Computed values

Calculations on K2LiLuH6 in Fm-3m with PBEsol ΔSCF, scaled to measurement (remark: in a strongly distorted host) yield an estimated energy of Ce³⁺'s lowest 4f-5d absorption of 1.90 eV. Calculations on Ba7AgGa5Se15 in No. 159 with r2SCAN+U ΔSCF, scaled to measurement yield an estimated energy of Ce³⁺'s lowest 4f-5d absorption of 2.90 eV. With r2SCAN+U ΔSCF, scaled to measurement, we obtain for CaGeN2 in Pca21 an estimated energy of Ce³⁺'s lowest 4f-5d absorption of 2.40 eV.